{"formula": "sodium titanium oxide Na2TiO3", "sg": "No. 36", "xc": "HSE06", "calculated energy gap [eV]": 5.77}
{"formula": "lithium molybdenum oxide Li2MoO4", "sg": "No. 2", "experimental value": "Li2MoO4 (R-3): volume 13.49 Å³/atom (150 K, diffraction)", "xc": "PBEsol", "average volume per atom [Å³ per atom]": 13.4}
{"formula": "chromium oxide Cr2O3", "sg": "No. 71", "experimental value": "Cr2O3 (R-3c): volume 9.64 Å³/atom (diffraction)", "xc": "r²SCAN+U", "average volume per atom [Å³ per atom]": 10.2}
{"formula": "GaAsO4", "sg": "No. 82", "xc": "r²SCAN", "maximum thickness-shear mode (TSM) coupling k² [%]": 7.8, "highest e31,f of a substrate-clamped film [C/m²]": 0.43, "(e31,f²/ε)_max [GPa]": 3.8}
{"formula": "iron oxide Fe2O3", "sg": "No. 36", "experimental value": "Fe2O3 (maghemite (gamma)): saturation magnetisation 0.478 T; Fe2O3 (α, corundum, R-3c): ordered moment 5 μB (for Fe, approximate, neutron diffraction)", "xc": "r²SCAN+U", "maximum magnetic moment on an individual atom [μ_B]": 3.63, "Js [T]": 0.00, "energy by which FM order is favored over the best competing order [meV per magnetic atom]": -333.9}
{"formula": "sodium zirconium sulfide NaZrS2", "sg": "No. 166", "xc": "r²SCAN+rVV10", "minimum plasma frequency over polarization directions [eV]": 1.34, "integrated solar absorptance A_sol of an optically flat surface [%]": 60, "−Re(ε)/Im(ε) at a wavelength of 633 nm": 0.00, "power reflection coefficient at 633 nm [%]": 7}
{"formula": "delta′-Ti2N", "sg": "No. 141", "xc": "r²SCAN", "lowest principal value of ρe-ph at 300 K from the r2SCAN functional [micro-ohm cm]": 34.96, "resistivity anisotropy ρ_max/ρ_min (r2SCAN)": 1.32, "ρph(77 K) from Ziman's formula with r2SCAN [micro-ohm cm]": 3.94, "phonon-limited TCR at 300 K [% per K]": 0.42, "Drude relaxation time at 300 K (r2SCAN) [fs]": 13.4, "plasma energy ħω_p (r2SCAN) [eV]": 3.09}
{"formula": "HfSiPS2", "sg": "P-3m1", "xc": "r²SCAN+rVV10", "density ρ [g/cm^3]": 4.67, "decomposition energy (negative if stable) [meV/atom]": 6, "atomisation energy per atom [eV atom⁻¹]": 5.39}
{"formula": "barium nitride Ba2N", "sg": "No. 166", "case": "-2.4% biaxial strain in the (0001) plane", "xc": "r²SCAN", "density of states within about 0.2 eV of the Fermi energy [states/eV per atom]": 0.562, "Fermi-surface average of vF [10⁵ m/s]": 3.017, "direction-averaged Drude plasma frequency [eV]": 2.200, "ab-plane unscreened plasma frequency [eV]": 2.639, "Drude plasma energy ħω_p along the c axis [eV]": 0.774, "ρ0λ averaged over transport directions [10⁻¹⁶ Ω m²]": 33.37}
{"formula": "RbCeSe4", "sg": "P4/nbm", "xc": "r²SCAN", "modulus of rigidity [GPa]": 19, "elastic modulus [GPa]": 48}
{"formula": "indium gallium aluminum phosphide InGaAl4P6", "sg": "No. 8", "xc": "PET-OMAD-S (machine-learned potential)", "formation enthalpy [eV atom⁻¹]": -0.47}
{"formula": "lutetium actinium chloride LuAcCl6", "sg": "No. 5", "xc": "HSE06", "calculated energy gap [eV]": 6.22}
{"formula": "rhombohedral CsPbF3", "xc": "HSE06", "calculated smallest direct gap [eV]": 4.77}
{"formula": "P-AuBr", "xc": "r²SCAN+D4, averaged at 300 K", "mean hole effective mass mh* [m_e]": 0.76}
{"formula": "intermetallic Au3Cd5", "sg": "No. 140", "xc": "r²SCAN", "density ρ [g/cm^3]": 12.10, "decomposition energy (negative if stable) [meV/atom]": -1, "atomisation energy per atom [eV atom⁻¹]": 2.16, "total density of states (TDOS) at EF [per eV per atom]": 0.15}
{"formula": "ThPaPt2", "sg": "P21/c", "xc": "PBEsol", "density ρ [g/cm^3]": 15.63, "total density of states (TDOS) at EF [per eV per atom]": 1.31}
{"formula": "cesium silver manganese chloride Cs2AgMnCl6", "sg": "No. 139", "xc": "PBE", "formation enthalpy [eV atom⁻¹]": -1.38}
{"formula": "lithium magnesium sulfide Li2MgS2", "sg": "No. 31", "xc": "r²SCAN", "density ρ [g/cm^3]": 1.84, "atomisation energy per atom [eV atom⁻¹]": 3.71}
{"formula": "Ba2CaHg2", "sg": "I4/mmm", "xc": "r²SCAN", "density ρ [g/cm^3]": 6.35, "decomposition energy (negative if stable) [meV/atom]": 29, "atomisation energy per atom [eV atom⁻¹]": 1.89, "total density of states (TDOS) at EF [per eV per atom]": 0.68}
{"formula": "LuAs2P3", "sg": "No. 11", "case": "gap: G0W0, wavelength: 1064, thickness: 500", "xc": "r²SCAN with independent particles and G0W0's gap, at long wavelengths", "independent-particle refractive index in the long-wavelength limit": 3.54, "IPA birefringence Δn(0) in the static limit": 0.291}
{"formula": "Pt2PBr", "sg": "No. 160", "case": "sheet, 3 layers", "xc": "PBE+D3(BJ)", "cleaving energy [J m-2]": 0.56}
{"formula": "zirconium titanium arsenide ZrTi3As2", "sg": "No. 139", "xc": "r²SCAN", "formation enthalpy [eV atom⁻¹]": -0.99}
{"formula": "SeO2", "sg": "P1", "experimental value": "SeO2 (selenolite, tetragonal, P42/mbc): density 4.161 g/cm³ (299 K, X-ray diffraction)", "xc": "r²SCAN+rVV10", "density ρ [g/cm^3]": 3.69, "decomposition energy (negative if stable) [meV/atom]": 40, "atomisation energy per atom [eV atom⁻¹]": 3.51}
{"formula": "intermetallic Y3Ni2PdTl3", "sg": "No. 174", "xc": "r²SCAN", "density ρ [g/cm^3]": 9.73, "decomposition energy (negative if stable) [meV/atom]": 14, "atomisation energy per atom [eV atom⁻¹]": 4.06, "total density of states (TDOS) at EF [per eV per atom]": 0.84}
{"formula": "intermetallic YGa2", "sg": "No. 191", "xc": "r²SCAN+SOC", "bulk resistivity × MFP, basal plane [10⁻¹⁶ Ω m²]": 14.00, "bulk resistivity × MFP, c direction [10⁻¹⁶ Ω m²]": 18.18}
{"formula": "MgPdAg", "sg": "P4mm", "xc": "phonons alone in PBEsol, at 300 K", "electron MFP at 300 K [nm]": 31.6}
{"formula": "strontium yttrium thorium oxide SrY2ThO6", "sg": "No. 156", "xc": "r²SCAN", "density ρ [g/cm^3]": 6.59, "decomposition energy (negative if stable) [meV/atom]": 145, "atomisation energy per atom [eV atom⁻¹]": 6.95}
{"formula": "LiCa3TaN4", "sg": "P-1", "xc": "PBE", "average volume per atom [Å³ per atom]": 15.5}
{"formula": "intermetallic CaRuSn", "sg": "No. 129", "xc": "r²SCAN+rVV10", "density ρ [g/cm^3]": 6.15, "decomposition energy (negative if stable) [meV/atom]": 69, "atomisation energy per atom [eV atom⁻¹]": 4.57, "total density of states (TDOS) at EF [per eV per atom]": 0.32}
{"formula": "LiTlGe2O6", "sg": "No. 163", "xc": "HSE06", "calculated smallest direct gap [eV]": 2.53}
{"formula": "PbHg2I3Cl3", "sg": "No. 146", "xc": "HSE06", "calculated smallest direct gap [eV]": 1.50}
{"formula": "Y3LuNi4Sb4", "sg": "P-43m", "xc": "PBEsol", "Hill shear modulus [GPa]": 63.33, "VRH Young's modulus [GPa]": 157.6, "highest zone-center phonon frequency of the computed cell [cm^-1]": 211.8, "energy of mixing ΔE_mix (reference states: LuNiSb and YNiSb, both in space group F-43m) [meV/atom]": 1.58, "ν_VRH": 0.244, "longitudinal sound velocity vl (polycrystalline) [km/s]": 4.862}